Calculated properties

When amorphous Pd₀.₈₁Si₀.₁₄Cu₀.₀₅ is calculated with r²SCAN (remark: a learned potential made the glass), the states at Fermi level is 0.48 per eV per atom and the bare Sommerfeld coefficient is 1.3 ×10⁻⁴ k_B/K per atom.
We ran r²SCAN on amorphous Zr78P22 (remark: a learned potential made the glass) and found that its states at Fermi level is 0.84 per eV per atom and its bare Sommerfeld coefficient is 2.4 ×10⁻⁴ k_B/K per atom.
We ran r²SCAN+U on LiTi₂O₄ in P2/m, monoclinic and found that its states at Fermi level is 0.06 per eV per atom, its unenhanced Sommerfeld coefficient is 1.05 mJ/(mol K²) and its density is 3.69 g/cm³. Experiment gives LiTi2O4 (Fd-3m) a Sommerfeld coefficient of 19.18 mJ/(mol K²) (from 8 to 20 K, from the heat capacity, on a polycrystal).
We ran r²SCAN+rVV10 on PrYb₃S₆ in P2₁/m, monoclinic and found that its states at Fermi level is 0.51 per eV per atom, its unenhanced Sommerfeld coefficient is 12.1 mJ/(mol K²), its density is 6.19 g/cm³ and its net moment without the 4f moments of Pr is 0.00 μB per formula unit.
When amorphous Ni67W17Zr16 is calculated with r²SCAN (remark: a learned potential made the glass; some cells are partly ordered), the states at Fermi level is 0.81 per eV per atom and the bare Sommerfeld coefficient is 2.3 ×10⁻⁴ k_B/K per atom.
We ran r²SCAN on amorphous W₀.₆₃Ir₀.₃₇ (remark: a learned potential made the glass; some cells are partly ordered) and found that its states at Fermi level is 0.67 per eV per atom and its bare Sommerfeld coefficient is 1.9 ×10⁻⁴ k_B/K per atom.
When Sm₂Pd₂Cd in P4/mbm, tetragonal is calculated with r²SCAN, the states at Fermi level is 0.64 per eV per atom, the unenhanced Sommerfeld coefficient is 7.55 mJ/(mol K²) and the density is 9.12 g/cm³.
We ran r²SCAN+U on Cu₆CoO₈ in Fm3̄m, cubic and found that its states at Fermi level is 0.20 per eV per atom, its unenhanced Sommerfeld coefficient is 7.2 mJ/(mol K²) and its density is 5.18 g/cm³.
We ran r²SCAN on amorphous Ti₀.₆₄Ni₀.₃₆ (remark: a learned potential made the glass) and found that its states at Fermi level is 1 per eV per atom and its bare Sommerfeld coefficient is 2.8 ×10⁻⁴ k_B/K per atom.
When amorphous Ni₀.₅₇Zn₀.₄₃ is calculated with r²SCAN (remark: a learned potential made the glass; some cells are partly ordered), the states at Fermi level is 0.69 per eV per atom and the bare Sommerfeld coefficient is 1.9 ×10⁻⁴ k_B/K per atom.
We ran r²SCAN on amorphous Ni60B40 (remark: a learned potential made the glass) and found that its states at Fermi level is 0.40 per eV per atom and its bare Sommerfeld coefficient is 1.13 ×10⁻⁴ k_B/K per atom.
We ran r²SCAN+U on Eu₂PuMoO₆ in C2/m, monoclinic and found that its states at Fermi level is 0.96 per eV per atom, its unenhanced Sommerfeld coefficient is 22.7 mJ/(mol K²), its density is 8.65 g/cm³, its formation energy with spin-orbit coupling is -3.064 eV/atom and its states at Fermi level with spin-orbit coupling is 1.03 per eV per atom.
We ran r²SCAN on amorphous Ni₀.₅₂Si₀.₂₉Nb₀.₁₉ (remark: a learned potential made the glass) and found that its states at Fermi level is 0.59 per eV per atom and its bare Sommerfeld coefficient is 1.7 ×10⁻⁴ k_B/K per atom.
When amorphous Ni₀.₆₃Zr₀.₃₇ is calculated with r²SCAN (remark: a learned potential made the glass), the states at Fermi level is 0.72 per eV per atom and the bare Sommerfeld coefficient is 2.0 ×10⁻⁴ k_B/K per atom.
When amorphous Zr₀.₆₆Pd₀.₂₁N₀.₁₃ is calculated with r²SCAN (remark: a learned potential made the glass), the states at Fermi level is 0.79 per eV per atom and the bare Sommerfeld coefficient is 2.3 ×10⁻⁴ k_B/K per atom.
We ran r²SCAN on amorphous W₀.₇₉Si₀.₂₁ (remark: a learned potential made the glass; some cells are partly ordered) and found that its states at Fermi level is 0.56 per eV per atom and its bare Sommerfeld coefficient is 1.6 ×10⁻⁴ k_B/K per atom.
We ran r²SCAN on amorphous Ni₀.₄₈Zr₀.₂₇P₀.₂₅ (remark: a learned potential made the glass) and found that its states at Fermi level is 0.54 per eV per atom and its bare Sommerfeld coefficient is 1.6 ×10⁻⁴ k_B/K per atom.
We ran r²SCAN on amorphous Zr₀.₆₂Nb₀.₂₂P₀.₁Si₀.₀₆ (remark: a learned potential made the glass) and found that its states at Fermi level is 0.89 per eV per atom and its bare Sommerfeld coefficient is 2.5 ×10⁻⁴ k_B/K per atom.
When amorphous Ca-Zr-La (20 at.% Zr and 10 at.% La, balance Ca) is calculated with r²SCAN (remark: a learned potential made the glass; the alloy has partly unmixed; some cells are partly ordered), the states at Fermi level is 1.2 per eV per atom and the bare Sommerfeld coefficient is 3.5 ×10⁻⁴ k_B/K per atom.